Computed values

compound & space group & system & expt. & method & remark & result \\
\hline
cubic Ga$_4$Ni$_4$Ba$_3$ & I$\bar{4}$3m & - & - & r2SCAN meta-GGA & - & ε$_2$^inter(0.5 eV) 52; ε$_2$^inter(0.75 eV) 49; ε$_2$^inter(1 eV) 23; ε$_2$^inter(1.25 eV) 23; ε$_2$^inter(1.5 eV) 25; ε$_2$^inter(2 eV) 19 \\
HfZrVN3 & Imm2 & (010) surface, 6.7 Å film & - & r2SCAN meta-GGA & - & surface energy σ 1.66 J/m^2 \\
tetragonal Zn$_2$SiSe$_4$(101) surface & I$\bar{4}$2m & - & - & r2SCAN+rVV10 & - & surface energy σ 0.44 J/m^2 \\
PdSi2P3 & Imm2 & - & - & r2SCAN meta-GGA & - & ε$_2$^inter(0.5 eV) 0.16; ε$_2$^inter(0.75 eV) 1.3; ε$_2$^inter(1 eV) 4.2; ε$_2$^inter(1.25 eV) 12; ε$_2$^inter(1.5 eV) 12; ε$_2$^inter(2 eV) 5.7 \\
Na4Pm3SmS8 & R-3m & - & - & r2SCAN shifted to the HSE06 gap & - & RI at 589 nm (polarization ⊥ c) 2.41; index of refraction along c at a wavelength of 589 nm 2.26 \\
rhombohedral WIn$_6$O$_{12}$ & R$\bar{3}$ & In antisite on the W site & - & r2SCAN with HSE06 band edges & further charges may be stable & unpaired-spin count for q = +1 0.00; unpaired-spin count for q = 0 1; unpaired-spin count for q = -3 0.00 \\
orthorhombic GaCo$_2$Nb$_2$ & Immm & - & - & r2SCAN meta-GGA & - & ε$_2$^inter(0.5 eV) 68; ε$_2$^inter(0.75 eV) 50; ε$_2$^inter(1 eV) 47; ε$_2$^inter(1.25 eV) 38; ε$_2$^inter(1.5 eV) 27; ε$_2$^inter(2 eV) 24 \\
RbK3Os2O6 & P-3 & - & - & r2SCAN meta-GGA & - & DOS effective mass m$_d$* of the conduction band 36 m_0; effective density of states for electrons at T = 300 K 5.4e+21 cm⁻³; energy separation to the next conduction band of the same spin 0.00 eV; valence-band density-of-states effective mass 43 m_0; N$_V$ (300 K) 7.1e+21 cm⁻³; ΔE to next VB (same spin) 0.00 eV \\
wurtzite CdTe & P63mc & -0.5% uniaxial strain along [0001] & unstrained CdTe (F-43m): highest zone-centre phonon 141 cm⁻¹ (Raman scattering) & DFT (PBEsol) & without LO-TO splitting & highest-frequency Γ mode without LO–TO splitting 146 cm⁻¹ \\
monoclinic TiTeSe & C2/m & - & - & r2SCAN+rVV10 & - & occupation n_4p per Se atom 4.5; centroid of the occupied Se 4p PDOS (E$_F$ = 0) -3.37 eV \\
monoclinic Sb$_6$Se$_4$Te$_5$ & C2/m & 2D form, 2 layers thick & - & r2SCAN+D3(BJ) & - & surface electron affinity χ 4.59 eV \\
monoclinic C$_6$H$_{12}$F$_6$O$_8$S$_4$Sr & C2/c & - & - & r2SCAN+rVV10 & - & C11 21.9 GPa; C12 7.2 GPa; C13 12.3 GPa; C22 29.6 GPa; C23 7.1 GPa; C33 34.7 GPa \\
CaGeF6 & P312 & - & - & HSE06 hybrid DFT & - & calculated energy gap 8.92 eV \\
rock salt titanium carbide & Fm$\bar{3}$m & +0.5% [110] uniaxial strain & unstrained TiC (Fm-3m): volume 10.13 Å³/atom (diffraction) & DFT (PBEsol) & - & volume 9.9 Å^3/atom \\
rhombohedral BiSnP$_2$ & R$\bar{3}$m & - & - & r2SCAN meta-GGA & - & electric field gradient V$_{zz}$ at P 0.24 ×10²¹ V/m²; P quadrupolar asymmetry parameter η$_Q$ 0.00 \\
tetragonal ZrAu$_2$Ge & P4/mmm & - & - & r2SCAN meta-GGA & - & unscreened plasma frequency 3.66 eV; r.m.s. Fermi speed 5.51 ×10⁵ m/s; product of electrical resistivity ρ and carrier mean free path λ 22.7 ×10⁻¹⁶ Ω m²; smallest principal plasma frequency 3.01 eV; ω$_p$,max 3.95 eV; product of bulk resistivity and mean free path (ρ$_{0λ}$) along the optimal axis 18.7 ×10⁻¹⁶ Ω m² \\
aluminum nitride & - & interstitial H (H$_{\mathrm{i}}$) diffusion, q=+1 & - & r2SCAN meta-GGA & this method missed its lab check & barrier height for (0 0 1) in-plane migration 0.89 eV \\
AgCd2GaSe4 & I-42m & - & AgCd2GaSe4 (Pmn21): band gap 1.7 eV (293 K, optical absorption edge) & r2SCAN meta-GGA & - & calculated maximum bandgap in the neighbourhood of the Fermi energy 0.886 eV; calculated gap between the highest occupied and lowest unoccupied levels 0.886 eV \\
orthorhombic indium sulfide & Fddd & - & In2S3 (I41/amd): cohesive energy 3.45 eV per atom (heats of formation); In2S3 (β, I41/amd): density 4.63 g/cm³ (300 K) & r2SCAN meta-GGA & - & D$_{calc}$ 4.69 g/cm3; energy above the convex hull of competing phases 34 meV per atom; cohesive energy E$_c$ 3.47 eV/atom \\
KAgTeBr6 & P312 & - & - & r2SCAN shifted to the HSE06 gap with spin–orbit coupling & - & calculated absorption onset energy minus bandgap 0.05 eV; E$_{onset}$ (direct absorption, α = 10/μm) 3.19 eV; absorption coefficient at 589 nm from direct transitions 0.00 per μm; photovoltaic efficiency limit of a 0.5 μm film from direct optical transitions 9.7 % \\
BaMgAlSn2 & I-4m2 & - & - & r2SCAN meta-GGA & - & density of states at the Fermi energy including spin-orbit interaction 0.42 per eV per atom \\
orthorhombic BiGe$_4$Te$_5$ & Immm & - & - & r2SCAN+rVV10 & - & average QTAIM atomic volume of Bi 27.9 Å3; average QTAIM atomic volume of Ge 20.7 Å3; average QTAIM atomic volume of Te 33.0 Å3 \\
tetragonal AgNaC$_2$ & P4/mmm & - & - & r2SCAN meta-GGA & - & harmonic average of the effective mass of holes over crystal directions 0.894 m_0 \\
Ca6AlSb2 & P-62m & - & - & r2SCAN+rVV10 & - & NN Ca–Sb separation 3.14 Å; NN Ca–Al separation 3.16 Å \\